First-principles data

Compound  Space group  Case  lab value  Method  Calculated band-gap energy [eV]
HgSe  P63mc  on the lattice of HgS  unstrained HgSe (F-43m): band gap = 0.0 eV (zero-gap material)  HSE03  0.00
SrAg$_4$P$_2$  R$\bar{3}$m, No. 166  -  -  HSE06  0.00
TiCu$_2$Pt  P4mm, No. 99  -  -  HSE06  0.00
Hg$_2$Cd$_2$ZnTe$_5$  I$\bar{4}$m2, No. 119  -  -  HSE06  0.88
Se  C2/m  -  Se (P3121): band gap = 1.74 eV  LDA  0.00
ZnRh$_2$Te$_4$  Fd$\bar{3}$m, No. 227  -  -  HSE06  0.45
Au$_3$Sn$_2$In  P$\bar{6}$m2, No. 187  -  -  GGA-PBEsol  0.00
LaCo2In9  P6/mmm  -  -  r²SCAN  0.00
CuS  R$\bar{3}$m, No. 166  -  -  r2SCAN+D4  0.00
pseudobrookite Ga$_2$TiO$_5$  -  -  -  HSE06  4.63
LuUO$_4$  R$\bar{3}$m, No. 166  -  -  HSE06  2.69
Li$_4$CaSb$_2$  R$\bar{3}$m, No. 166  -  -  HSE06  1.23
TaRu2In  P4/mmm  (110) surface, 9.0 Å film  -  HSE06  0.00
Ba$_5$In$_2$Hf$_2$O$_{11}$F$_2$  I4/mmm, No. 139  -  -  r²SCAN  2.89
Ge$_3$TiO$_8$  Pmmm, No. 47  on the lattice of Ge3SiO8  -  r2SCAN+rVV10  2.07
MnGaSe$_3$  C2/m, No. 12  -  -  HSE06  0.47
Ac$_2$ZnCoO$_6$  R$\bar{3}$, No. 148  -  -  r2SCAN+U  1.13
TaIr$_5$Al$_4$  P4/mmm, No. 123  -  -  r²SCAN  0.00
RbTlO$_2$  R$\bar{3}$m, No. 166  -  -  GW (G0W0 from r2SCAN)  2.14
AgSc$_3$As$_2$Se$_2$  P$\bar{4}$m2, No. 115  on the lattice of AgAl3As2Se2  -  HSE06  1.42
ZrAg$_5$O$_3$  P31m, No. 157  -  -  optB88-vdW+SOC  0.00
HfTiGe  P4/nmm, No. 129  -  -  r²SCAN  0.00
orthoenstatite-type MgGeO$_3$  -  -  optical gap = 5.68 eV (polycrystal, 295 K, diffuse reflectance)  r²SCAN  3.84
Rb$_2$TaSeCl$_5$  I4mm, No. 107  -  -  HSE06  2.83
TiV$_3$Mn$_4$  C2/m, No. 12  -  -  MS-B86bl  0.00
Li2MgPd2Sn2  R-3m  -  -  HSE06  0.00
Sr2Cu2CoO2S2  I4/mmm  -  -  GW (G0W0 from r2SCAN)  1.85
CsReCl$_6$  R$\bar{3}$, No. 148  -  -  HSE06  0.77
Y3GaSe2  Immm  (010) surface, 14.4 Å film  -  HSEsol  0.00
CsScTe$_2$  R$\bar{3}$m, No. 166  -  -  LDA  0.52
Ca4RuN4  P-1  -  -  HSE06  0.96
Sc$_{0.75}$In$_{0.25}$NbO$_4$  P2/c, No. 13  configurationally random alloy  -  HSE06  5.11